Within r2SCAN, half-Heusler HfRhAs is found to have a density of 10.72 g/cm³ and a cohesive energy of 5.96 eV/atom.
Zn2P2S6 [C2/m] was studied in r2SCAN+rVV10, where its exfoliation energy equals 16.6 meV/Å².
Within r2SCAN+U, rhombohedral perovskite LaCoO3 is found to have a net moment of 0.00 μB/atom. Measurements on LaCoO3 (phase not stated) find a saturation moment per atom of 0.14 μB (film, 10 K, epitaxially strained on LSAT(111)).
Within r2SCAN, YGa2 [Fd-3m] is found to have an energy of formation of -0.63 eV/atom. In experiments on YGa2 (P6/mmm), the formation enthalpy is -204 kJ/mol (by direct synthesis calorimetry).
TlAgHgO2 [C2/c] was studied in HSE06, where its calculated band gap equals 2.49 eV.
Within PBE, Pt2Al3 [P-3m1] (pressure: 5 GPa) is found to have a volume of 15.8 Å³/atom.
Within PBE, ordered NbAs0.5P0.5 [Imm2] is found to have a volume of 16.8 Å³/atom.
Within HSE06, K2PbO3 [Cmc21] is found to have a calculated least direct gap of 2.75 eV.
Within r2SCAN+rVV10, KNaCaCl4 [Imma] is found to have a volume of 30.1 Å³/atom.
Li3Cr3V2S8 [P-3m1] was studied in r2SCAN, where its net moment equals 0.56 μB/atom.
Bi5As3 [R3m] was studied in PBE, where its density equals 8.302 g/cm³, its mean distance to the nearest neighbour equals 2.874 Å, its lattice constant a equals 8.636 Å, its lattice constant c equals 11.79 Å and its mean distance from the Bi site to its first shell of neighbours equals 3.162 Å.
Fe2O3 [Pmn21] was studied in r2SCAN+U, where its magnetisation equals 0.00 T and its lead of parallel spins over the best other order equals -184 meV per magnetic atom. Measurements on Fe2O3 (γ, maghemite, spinel, Fd-3m) find a saturation magnetisation of 0.503 T (298 K, approximate, bulk value).